Formula & Space group & Case & Theory & Atomic volume [A^3/atom] & experimental value \\
\hline
Y3Cu2Al9 & Immm & - & r²SCAN & 18.3 & - \\
monoclinic C₁₂H₁₂S₄ & P2₁/c & P = 4 GPa & rVV10 & 8.7 & C12H12S4 (P21/c) at ambient pressure: volume 10.66 Å³/atom (296 K, diffraction) \\
tetragonal Nb₅Ru & P4/mmm & - & r²SCAN & 17.2 & - \\
rhombohedral GeCl₃ & R3̄ & P = 4 GPa & HSE06+D3 & 24.7 & - \\
Sm3Co2Ge7 & Cmmm & - & r²SCAN & 18.7 & - \\
Bi2O2Se & I4/mmm & +3% biaxial strain in the (110) plane & SCAN+rVV10 & 19.2 & unstrained Bi2O2Se (I4/mmm): volume 18.49 Å³/atom (diffraction) \\
monoclinic SrZrAs₂O₈ & C2/m & - & TM & 14.7 & - \\
monoclinic In₃Al₂As₂Sb₃ & Cm & (001) biaxial strain, ε = -2% & HSE06 & 29.2 & - \\
monoclinic Ta₄W₃Mo₄ & C2/m & - & r²SCAN & 16.4 & - \\
SrCaAg6 & Pmm2 & - & r²SCAN & 22.7 & - \\
NaCl-type NdO & - & - & r²SCAN & 15.9 & - \\
cubic Au & Fm3̄m & uniaxial [111] strain of +0.75% & PET-OMat-S (machine-learned potential) & 17.9 & unstrained Au (Fm-3m): volume 16.96 Å³/atom (diffraction) \\
Cu2ZnSiO4 & C2/m & - & r²SCAN & 10.4 & - \\
Sn2PbTe3 & C2/c & - & BEEF-vdW & 34.9 & - \\
monoclinic Y₆C₂AsSe₃ & C2/m & - & r²SCAN & 21.6 & - \\
hexagonal MgHfB₄ & P6/mmm & - & r²SCAN & 9.8 & - \\
stannite-type Cu₂CdGeTe₄ & - & - & PET-OMat-S (machine-learned potential) & 29.5 & - \\
cubic ZnPd₂Ag & Fm3̄m & - & rSCAN & 15.1 & - \\
orthorhombic Cs₂Pt₃NpS₆ & Fmmm & - & r²SCAN+rVV10 & 25.8 & - \\
monoclinic TaOCl₂ & C2/m & - & r²SCAN+rVV10 & 19.9 & - \\
hexagonal Sr₂Hg₃Al & P6̄m2 & - & PET-MAD-S 1.6 (machine-learned potential) & 27.9 & - \\
cubic TiMn₄Al & F4̄3m & (111) biaxial strain, ε = -4.5% & CHGNet 0.3.0 (machine-learned potential) & 11.9 & - \\
CaLa8Co4 & C2/m & - & r²SCAN & 32.0 & - \\
monoclinic KAl₅S₈ & C2/m & - & r²SCAN & 18.9 & - \\